Computed values

crystal & symmetry & theory & remark & ΔH$_{f}$ [eV atom⁻¹] & experiment \\
\hline
Cs3Tl3SnBi2 & Pmn21 & DFT (PBE) & - & -0.3 & - \\
CoPtB$_{2}$ & Pmn2$_{1}$ & rSCAN & doubtful: it includes the strain energy of another functional's geometry & -0.1 & - \\
VCoO$_{4}$ & R$\bar{3}$ & r2SCAN+U & - & -1.7 & - \\
iron trichloride (FeCl$_{3}$) & C2/m & r2SCAN+rVV10 & - & -1.1 & FeCl3 (R-3): formation enthalpy -399.49 kJ/mol (298.15 K) \\
Ca2Nb2O7 & Cc & DFT (r2SCAN) & - & -3.2 & Ca2Nb2O7 (P21): formation enthalpy -3346 kJ/mol (298.15 K) \\
VMo4AlB2 & I4/mcm & DFT (r2SCAN) & - & -0.4 & - \\
In$_{2}$ScYN$_{4}$ & P4mm & DFT (PBEsol) & - & -0.9 & - \\
As$_{4}$S$_{4}$N$_{2}$H$_{6}$ & P1 & r2SCAN+D4 & - & -0.2 & - \\
lanthanum trichloride (LaCl$_{3}$) & Fm$\bar{3}$m & SCAN & - & -2.5 & LaCl3 (P63/m): formation enthalpy -2.7782 eV/atom (298 K) \\
Pd$_{5}$Co$_{7}$Lu$_{2}$ & I4/mmm & DFT (r2SCAN) & - & -0.4 & - \\
Co$_{4}$LaNaB$_{4}$ & P4/mmm & DFT (r2SCAN) & - & -0.2 & - \\
CaFeO4 & I41/amd & r2SCAN+U & - & -1.6 & - \\